Computed values

Q: What does r2SCAN give for Ba2Pd3P3 (barium palladium phosphide) (Immm, orthorhombic)?
A: The ΔE_f is -0.94 eV/atom.

Q: What does r2SCAN give for La2Ni2Cu (P4/mbm)?
A: The absorption cross section per unit volume of a small sphere in water from 400 to 700 nm is 17 μm²/μm³ and the absorption cross section per unit volume of a small sphere in water from 700 to 1350 nm is 4.5 μm²/μm³.

Q: What does r2SCAN+rVV10 with HSE06 band edges give for Pm-3m Ti3AlC(100) on F-43m BP(110) (remark: this method failed a lab check: a barrier's change between two metals on one substrate)?
A: The Schottky barrier Φ_n is 1.22 eV and the Schottky barrier Φ_p is 0.73 eV.

Q: What does r2SCAN give for ScPd2Sn2 (Pmmn)?
A: The average volume per atom is 20.3 Å³/atom.

Task: estimate the r2SCAN+rVV10 shifted to the HSE06 gap result for SrCa2MgBr8 (strontium calcium magnesium bromide) (P2/m, monoclinic).
Answer: zero-frequency electronic refractive index 1.79, clamped-ion dielectric permittivity ε(∞) 3.19, optical constant n at 589 nm 1.82, long-wavelength birefringence 0.022, birefringence Δn at 589 nm 0.023 and Abbe number (ν_d) 34

Q: What does r2SCAN+rVV10 give for Ba(110) in contact with ZrSi(111) (FeB structure)?
A: The work of separation is 1.49 J m-2, the adhesion work (no more than twice the surface energy of the metal) is 0.80 J m-2, the equilibrium contact angle is 0 degrees and the interface spacing is 2.02 Å.

Q: What does r2SCAN+D3(BJ)-ATM give for Sr2ScBiO6 (strontium scandium bismuth oxide) (R-3, rhombohedral)?
A: The ΔE_f is -2.72 eV/atom.

Q: What does PBEsol give for Sr3ZnO4 (Pm-3m) (remark: without LO-TO splitting)?
A: The highest phonon wavenumber at q = 0 (without LO–TO splitting) is 354 cm⁻¹.

Q: What does r2SCAN shifted to the HSE06 gap + spin-orbit coupling give for C2 Ca1 O6 Pb1 (R-3, rhombohedral)?
A: The RI at 589 nm (polarization ⊥ c) is 1.90 and the refractive index for 589 nm light polarised parallel to the c-axis is 1.70.

Task: estimate the r2SCAN result for Pd2CuAu3In3 (P-62m) (remark: metallic, and in good metals electrons carry most of the heat).
Answer: Pugh's ratio B/G 7.64, longitudinal wave velocity 3.37 km/s, transverse acoustic velocity 1.12 km/s, average elastic wave velocity v_m 1.28 km/s, Debye temperature θ_D 147 K and κ_min 0.47 W/(m K)

Task: estimate the HSE06 + spin-orbit coupling result for the junction between InxGa1−xP (x = 0.625) and Si1−xGex (x = 0.96875), coherently strained to (110)-oriented GaAs (remark: this method failed a lab check: barrier for electrons).
Answer: conduction band offset (Si0.03125Ge0.96875 relative to In0.625Ga0.375P) -0.133 eV

Task: estimate the HSE06 result for C1 Sc1 Se1 Y1 (P-6m2, hexagonal).
Answer: calculated lowest direct bandgap 1.18 eV, calculated E_gap with SO coupling 0.23 eV and calculated direct band gap with SOC 1.17 eV

Q: What does r2SCAN give for Y7Pt5In6Ge3 (yttrium platinum indium germanide) (P-6, hexagonal)?
A: The principal EFG component V_zz at the Ge site is 9.10 ×10²¹ V/m², the Ge quadrupolar coupling constant C_Q (absolute value) is 43.1 MHz and the highest pure quadrupole resonance frequency of germanium is 7.15 MHz.

Q: What does r2SCAN+rVV10 give for C6H4O2NI (P21)?
A: The N 2p orbital occupancy per atom is 1.8, the occupied N 2p band centre relative to the VBM is -7.74 eV, the I 5p orbital occupancy per atom is 4.9 and the occupied I 5p band centre relative to the VBM is -1.38 eV.

Q: What does r2SCAN give for ordered Mg0.75Zn0.25Ag3 (P4/mmm, tetragonal)?
A: The wavelength at the reflectance minimum is 450 nm and the reflectivity at the dip wavelength is 52 %.

Q: What does HSE06 give for RbNa2NpI6 (rubidium sodium neptunium iodide) (R3, rhombohedral)?
A: The calculated E_gap is 3.62 eV.

Q: What does HSE06 give for the (O_i + S_O) complex in monoclinic HfO2 (remark: S_O–O_i(+2) has rearranged away from the named sites)?
A: The total magnetic moment in charge state +2 is 0 Bohr magnetons.

Task: estimate the HSE06 result for KCuO (potassium copper oxide) (I4/mmm, tetragonal).
Answer: ΔE_f -1.02 eV/atom

Q: What does r2SCAN+rVV10 with HSE06 band edges give for a monoclinic HfZrO4(001) [ferroelectric hafnia (100)]/cubic BaSe(100) stack?
A: The valence band offset (HfZrO4 relative to BaSe) is -2.14 eV and the conduction band offset (HfZrO4 relative to BaSe) is 0.92 eV.

Task: estimate the r2SCAN+rVV10 with HSE06 band edges result for a cubic ZrO2(110)/trigonal BaSb2O6(10-12) stack.
Answer: valence band offset (ZrO2 relative to BaSb2O6) 0.75 eV and conduction band offset (ZrO2 relative to BaSb2O6) 0.88 eV

Task: estimate the r2SCAN+rVV10 result for In(101) in contact with WB(110) (α-MoB structure).
Answer: work of separation 1.86 J m-2, adhesion work (no more than twice the surface energy of the metal) 1.03 J m-2, equilibrium contact angle 0 degrees and interface spacing 2.05 Å

Task: estimate the r2SCAN result for ReCl3 (rhenium chloride) (R-3m, rhombohedral) (remark: it relaxed far from the starting structure).
Answer: average volume per atom 28.3 Å³/atom
Experiment gives it a volume of 26.13 Å³/atom (diffraction).

Q: What does r2SCAN give for Sc3SiN2 (P63/mmc)?
A: The width of the hyperbolic region is 0.00 eV and the average interband ε₂ between 800 and 2500 nm is 24.

Q: What does r2SCAN give for HfTiFe (Imma)?
A: The Hf 5d orbital occupancy per atom is 3.1, the centre of gravity of the occupied Hf 5d states with respect to the Fermi energy is -1.62 eV, the Ti 3d orbital occupancy per atom is 3.0, the centre of gravity of the occupied Ti 3d states with respect to the Fermi energy is -1.47 eV, the Fe 3d orbital occupancy per atom is 6.8 and the centre of gravity of the occupied Fe 3d states with respect to the Fermi energy is -2.12 eV.

Task: estimate the r2SCAN+rVV10 result for the (10-12) facet of SrCd2Sb2 (strontium cadmium antimonide) (P-3m1, trigonal) (Sb termination above Cd).
Answer: half the trace of the surface stress tensor (tensile positive) 0.1 N/m

Task: estimate the r2SCAN + spin-orbit coupling result for ordered In0.5Al0.5P (P-4m2, tetragonal).
Answer: thermopower S (undoped, a direction, 900 K) -59 μV/K and intrinsic Seebeck coefficient along the c axis at 900 K -430 μV/K

Q: What does r2SCAN+U give for LiY2FeO6 (lithium yttrium iron oxide) (R-3, rhombohedral)?
A: The energy offset ΔE to the next same-spin valence band is 0.35 eV.

Q: What does r2SCAN+rVV10 give for ordered La3GeTe0.5Se1.5 (C2/m, monoclinic)?
A: The g(E_F) is 0.35 per eV per atom.

Task: estimate the strained cells' levels (r2SCAN, without spin-orbit coupling) result for defect chalcopyrite CdAl2Se4.
Answer: hole deformation potential 0.8 eV

Task: estimate the r2SCAN+rVV10 result for MnPtSe4 (manganese platinum selenide) (C2/m, monoclinic).
Answer: single-crystal elastic constant C46 -19.1 GPa

Task: estimate the BEEF-vdW result for YTiBr6 (yttrium titanium bromide) (R3, rhombohedral).
Answer: net spin moment 0.12 μ_B/atom

Q: What does r2SCAN give for KCuC2 (potassium copper carbide) (P4_2/mmc, tetragonal)?
A: The clamped-ion dielectric permittivity ε(∞) is 3.83, the phonon contribution to the static permittivity is 2.62, the refractive index n is 1.96, the double refraction is 0.374, the normal-incidence reflectance below the band gap is 0.105 and the electronic polarizability volume is 10.4 Å³ per formula unit.